Simulation summary

Calculations on CoSnSi in P21/m with DFT (PBEsol) yield a volume of 15.5 Å³ per atom.
With r2SCAN meta-GGA, we obtain for a random alloy of Y0.5Zr0.5IrSi in Pnma a volume of 16.9 Å³ per atom.
With r2SCAN+U, we obtain for NiMn(PO4)2 in P21/m a volume of 10.6 Å³ per atom.
With r2SCAN-L, we obtain for cubic intermetallic Fe2NiSn in F-43m a volume of 13.5 Å³ per atom.
Calculations on tetragonal intermetallic WPd3Pt12 in P4/mmm with r2SCAN meta-GGA yield a volume of 15.2 Å³ per atom.
Calculations on Ag2In2STe3 in C2 (at 1.5 GPa) with SevenNet-l3i5 (machine-learned potential) yield a volume of 31.0 Å³ per atom.
With MACE-MPA-0 (machine-learned potential), we obtain for tetragonal Y2NBi in P4/nmm a volume of 23.3 Å³ per atom.
With r2SCAN meta-GGA, we obtain for rhombohedral scandium rhodium oxide (ScRh3O6) in R3 a volume of 10.9 Å³ per atom.
Calculations on cubic hafnium zirconium phosphide (HfZr26P27) in Fm-3m with r2SCAN meta-GGA yield a volume of 18.5 Å³ per atom.
With r2SCAN+rVV10, we obtain for orthorhombic yttrium carbide (Y4C5) in Pbam a volume of 16.0 Å³ per atom.
Calculations on monoclinic Sr2Zn2In2Al3Ga in C2 with N12 yield a volume of 21.7 Å³ per atom.
Calculations on tetragonal intermetallic KNaTlBi in P4/nmm with r2SCAN meta-GGA yield a volume of 32.5 Å³ per atom.
Calculations on trigonal Lu2CAt2 in P-3m1 with r2SCAN+rVV10 yield a volume of 26.6 Å³ per atom.
With r2SCAN meta-GGA, we obtain for orthorhombic silver ruthenium tantalum oxide (AgRuTaO5) in Pca21 a volume of 12.2 Å³ per atom.
With r2SCAN meta-GGA, we obtain for rhombohedral bismuth zinc oxide (BiZnO3) in R3 a volume of 12.7 Å³ per atom.
With r2SCAN+rVV10, we obtain for Na4Pd3Ge4 in P4/mnc a volume of 19.2 Å³ per atom.
With r2SCAN meta-GGA, we obtain for Zn4Si in I4/m a volume of 14.6 Å³ per atom.
Calculations on tetragonal intermetallic Ta5Mo4Fe in P4/mmm with r2SCAN meta-GGA yield a volume of 16.2 Å³ per atom.
Calculations on triclinic indium titanium iridium oxide (InTiIrO5) in P-1 with r2SCAN+U yield a volume of 11.5 Å³ per atom.
With r2SCAN meta-GGA, we obtain for rhombohedral intermetallic YMoFe in R-3m a volume of 18.4 Å³ per atom.
Calculations on tetragonal PrZn2PN4 in I-42m with r2SCAN meta-GGA yield a volume of 11.8 Å³ per atom.
With r2SCAN meta-GGA, we obtain for tetragonal cerium silicide (CeSi2) in I41/amd a volume of 20.3 Å³ per atom.
With r2SCAN meta-GGA, we obtain for monoclinic NaAlSeS in Cc a volume of 24.3 Å³ per atom.
With r2SCAN meta-GGA, we obtain for rhombohedral barium iridium fluoride (BaIrF6) in R-3 a volume of 14.3 Å³ per atom. When BaIrF6 (R-3) is measured, the volume is 14.38 Å³/atom (293 K, diffraction).